rhombohedral Ba4NiO12Os2 (R-3m, no. 166) was studied in HSE06 hybrid DFT, where its calculated least direct gap equals 0.78 eV. Within r2SCAN+U, cuprite Cu2O is found to have a calculated least direct gap of 0.79 eV. Measurements on Cu2O (Pn-3m) find a band gap of 2.1 eV (298 K). Within HSE06 hybrid DFT, trigonal BiITe (P3m1, no. 156) is found to have a calculated least direct gap of 1.73 eV. Experiment gives BiITe (P-3m1) a band gap of 0.38 eV. Within HSE06 hybrid DFT, monoclinic Br2I4Tl2Zr (C2/m, no. 12) is found to have a calculated least direct gap of 2.56 eV, a calculated band gap with spin-orbit coupling of 2.42 eV and a calculated least direct gap with spin-orbit coupling of 2.44 eV. CsInIBr (Pm) was studied in HSE06 hybrid DFT, where its calculated least direct gap equals 2.67 eV, its calculated band gap with spin-orbit coupling equals 2.21 eV and its calculated least direct gap with spin-orbit coupling equals 2.61 eV. trigonal AlLaO6Te (P-31c, no. 163) was studied in HSE06 hybrid DFT, where its calculated least direct gap equals 5.81 eV. Within HSE06 hybrid DFT, monoclinic MnSe4Tl2U (P2/m, no. 10) is found to have a calculated least direct gap of 1.11 eV. hexagonal FLaS (P63/mmc, no. 194) was studied in HSE06 hybrid DFT, where its calculated least direct gap equals 4.21 eV and its calculated band gap with spin-orbit coupling equals 3.86 eV. In the lab, FLaS (P4/nmm) shows a band gap of 2.71 eV (powder, diffuse reflectance). Within HSE06 hybrid DFT, La2Np2O7 (Fd-3m) is found to have a calculated least direct gap of 2.43 eV. Within B3LYP, orthorhombic CsCu2I3 (Cmcm, no. 63) (remark: it relaxed far from the starting structure) is found to have a calculated least direct gap of 3.65 eV. monoclinic Cl6CsNaRu (C2, no. 5) was studied in HSE06 hybrid DFT, where its calculated least direct gap equals 1.89 eV. Within r2SCAN meta-GGA, Li2MgHfSe4 (P2/m) is found to have a calculated least direct gap of 1.11 eV and a calculated band gap with spin-orbit coupling of 0.98 eV.